Simulation summary

Task: estimate the r2SCAN+rVV10 result for NaNbOBr₄ in C2.
Answer: volume 25.8 Å³/atom

Task: estimate the r2SCAN+rVV10 result for Au₅NiAs in P4/mmm.
Answer: volume 17.4 Å³/atom

Task: estimate the r²SCAN result for TaIr₂Zn in I4/mmm.
Answer: volume 14.8 Å³/atom

Task: estimate the MACE-MPA-0+D3(BJ) (machine-learned potential) result for C₄Cl₃CoO₄Si in R3 (at 3 GPa).
Answer: volume 15.6 Å³/atom

Task: estimate the r2SCAN+rVV10 result for SrCuInTe₃ in P2₁/m.
Answer: volume 29.7 Å³/atom

Q: What does GGA-PBEsol give for Ti₃C₂Ge MAX phase (+0.8% biaxial strain in the (0001) plane)?
A: The volume is 12.1 Å³/atom.

Task: estimate the HISS result for La₂Au₆Tl in P3̄m1.
Answer: volume 23.0 Å³/atom

Q: What does r²SCAN give for Ti6CN2 in C2/m?
A: The volume is 12.8 Å³/atom.

Q: What does GGA-PBEsol give for HgGeTe in C2/m (at 1 GPa)?
A: The volume is 27.7 Å³/atom.

Q: What does r²SCAN give for LiCuBr2 in I-42d?
A: The volume is 23.7 Å³/atom.

Q: What does optB88-vdW give for Sn3SiGe in R3m?
A: The volume is 30.6 Å³/atom.

When unstrained BaRuO3 (R-3m) is measured, the volume is 13.78 Å³/atom (diffraction).
Q: What does GGA-PBEsol give for 9R-barium ruthenium trioxide (-1.6% uniaxial strain along [0001])?
A: The volume is 13.3 Å³/atom.

Q: What does rVV10 give for C7H6N4O in P-1?
A: The volume is 10.2 Å³/atom.

Q: What does optB88-vdW give for W₂AlC in P6₃/mmc (-2.25% biaxial strain in the (10-10) plane)?
A: The volume is 13.0 Å³/atom.

Task: estimate the r2SCAN+rVV10 result for LiYI₄ in C2/m.
Answer: volume 36.8 Å³/atom

Task: estimate the r²SCAN result for Co4AlGe3 in R3.
Answer: volume 12.1 Å³/atom

Q: What does vdW-DF3-opt2 give for GaBAs2 in R3m?
A: The volume is 18.4 Å³/atom.

Task: estimate the r²SCAN result for TiW₆Re₃ in R3̄m.
Answer: volume 15.5 Å³/atom

Q: What does r2SCAN+rVV10 give for BaSr₂In₂As₄ in C2/m?
A: The volume is 29.0 Å³/atom.

Task: estimate the r2SCAN+rVV10 result for Ag₂Cu₃Al₂ in C2/m.
Answer: volume 13.8 Å³/atom

Q: What does r²SCAN give for Cs₂Sr(SeO₃)₂ in R3̄m?
A: The volume is 20.5 Å³/atom.

Q: What does GGA-PBEsol give for SrNiSi₂ in Cmcm?
A: The volume is 17.8 Å³/atom.

Task: estimate the GGA-PBEsol result for CaMgGe in P6̄2m (+0.8% uniaxial strain along [0001]).
Answer: volume 22.7 Å³/atom

Q: What does r²SCAN give for SrW₄Ge in Pmma?
A: The volume is 20.3 Å³/atom.

Q: What does r²SCAN give for CaPdIn₅ in P4/mmm?
A: The volume is 23.8 Å³/atom.

Task: estimate the r²SCAN result for Rb₃Ag₃As₂ in R3̄m.
Answer: volume 30.1 Å³/atom

Task: estimate the HSE12 result for Pt₂Ga₂Sn in P3̄m1.
Answer: volume 18.0 Å³/atom

Q: What does PET-OMat-S (machine-learned potential) give for Y₄Zn₃Ga in R3̄m?
A: The volume is 22.9 Å³/atom.

Q: What does r²SCAN give for SrMgInGe₂ in I4̄m2?
A: The volume is 24.2 Å³/atom.

Q: What does r²SCAN give for La₂Mg₄NiPt in Amm2?
A: The volume is 22.9 Å³/atom.

Q: What does GGA-PBEsol give for Rb₂NaInBr₄ in P2/m?
A: The volume is 35.2 Å³/atom.

Task: estimate the PET-OMat-S (machine-learned potential) result for Cr₃GaC₂ in P6₃/mmc (+0.5% uniaxial strain along [11-20]).
Answer: volume 10.4 Å³/atom